Simulation summary

According to r2SCAN+rVV10, AgBrCl2Pb [P21/m] has an average volume of silver atoms by Bader partitioning of 21.2 Å³, an average volume of lead atoms by Bader partitioning of 23.5 Å³, an average volume of bromine atoms by Bader partitioning of 31.0 Å³ and an average volume of chlorine atoms by Bader partitioning of 28.2 Å³.
At the r2SCAN shifted to the HSE06 gap level, CaF8SrZn2 [I-4] shows a long-wavelength limit of the optical refractive index n_∞ of 1.47, an optical permittivity ε_opt of 2.15, a refractive index at 589 nm of 1.47, a double refraction at long wavelengths of 0.005, a 589 nm birefringence of 0.005 and an Abbe no. of 97.
At the HSE06 level, Sb substituting for Si in N2OSi2 [Cmc21] shows a 300 K emission peak width (FWHM) for capture of a CBM electron by the 0 charge state of 0.82 eV.
At the r2SCAN level, Ca3CrN3(0 1 0) surface [Cmcm] (outermost layer Ca, subsurface Ca2N3, from the bulk band edges) (remark: The ionisation energy lies outside the usual range, so it may be wrong) shows an E_vac − E_VBM of 1.61 eV.
According to r2SCAN, Sc2NiRh [P4/mmm] has a 11 component of the elastic stiffness tensor in Voigt notation of 216 GPa, a 12 component of the elastic stiffness tensor in Voigt notation of 86.3 GPa, a 13 component of the elastic stiffness tensor in Voigt notation of 95.9 GPa, a 33 component of the elastic stiffness tensor in Voigt notation of 199 GPa, a 44 component of the elastic stiffness tensor in Voigt notation of 55.3 GPa and a 66 component of the elastic stiffness tensor in Voigt notation of 51.8 GPa.
At the r2SCAN+D3(BJ)-ATM level, GeHfO4(1 0 0) surface [P4/nbm] (12.7-Å-thick slab) shows a conduction band minimum below the vacuum level of 3.56 eV.
According to r2SCAN, Tl2Ba2Ca3Cu4O12 [I4/mmm] has a bulk modulus B_0 of 107 GPa.
According to HSE06+D3, Ag2GeS3 [Cmc21] has a calculated E_g^dir of 1.95 eV, a crystallographic density D_x of 4.94 g/cm^3 and a signed distance to the hull of all other phases (positive above) of 8 meV atom⁻¹. When it is measured, the smallest direct gap is 2.13 eV (powder, UV-vis diffuse reflectance) and the density is 4.828 g/cm³ (orthorhombic, calculated from lattice parameters, X-ray).
According to PET-OMat-S (machine-learned potential), Al3Ga3N4P2 [P3m1] (ε_[11-20] = -3%, uniaxial) has a strain energy of 7.214 meV atom⁻¹ and a uniaxial stress σ (positive in tension) of -5.408 GPa.
According to r2SCAN+rVV10, C10H6Cl6HgN2 [P-4b2] has a 11 component of the elastic stiffness tensor in Voigt notation of 19.5 GPa, a 12 component of the elastic stiffness tensor in Voigt notation of 13.6 GPa, a 13 component of the elastic stiffness tensor in Voigt notation of 9.2 GPa, a 33 component of the elastic stiffness tensor in Voigt notation of 23.5 GPa, a 44 component of the elastic stiffness tensor in Voigt notation of 1.2 GPa and a 66 component of the elastic stiffness tensor in Voigt notation of 11.0 GPa.
According to r2SCAN+rVV10 shifted to the HSE06 gap, Au3NbSe2Te2 [Cmm2] has a long-wavelength limit of the optical refractive index n_∞ of 3.11, an optical permittivity ε_opt of 9.68, a refractive index at 589 nm of 4.09, a double refraction at long wavelengths of 0.082, a 589 nm birefringence of 0.020 and a direct absorption edge (α = 1 μm⁻¹) of 1.91 eV.
At the r2SCAN with HSE06 band edges level, N substituting for O in Bi4O11V2 [P-1] (1a position with (x, y, z) = (0, 0, 0)) shows an unpaired electron count at charge +3 of 0.00, an unpaired electron count at charge +2 of 1, an unpaired electron count at charge +1 of 0.00 and an unpaired electron count at charge -1 of 0.00.
At the r2SCAN+D3(BJ) level, AsNbP2Ta2 [Amm2] shows a density of electronic states g(E) within roughly 0.2 eV on either side of the Fermi level of 0.158 states/eV per atom.
According to r2SCAN, Ca3O6U [P21/c] has an energy above the hull (EAH) of 25 meV atom⁻¹, an E_coh of 6.27 eV atom⁻¹, a crystallographic density D_x of 5.34 g/cm^3 and an E_form (SOC) of -3.424 eV atom⁻¹. As measured, Ca3O6U (phase not stated) has a formation enthalpy of -3305.4 kJ/mol (298.15 K, solution calorimetry).
According to rev-vdW-DF2, ZrMo3S8 [Imm2] (+2% biaxial strain in the (010) plane) (remark: doubtful: the average over energy may be far from the value at the Fermi level itself, and can even change the other way) has a density of electronic states g(E) within roughly 0.4 eV on either side of the Fermi level of 0.324 states/eV per atom.
According to HSE06, As substituting for Hf in a-O62.5Al25Hf12.5 (site average) (remark: this method failed its lab check; a learned potential made the glass) has a defect U_eff, charge state 0 of -0.87 eV.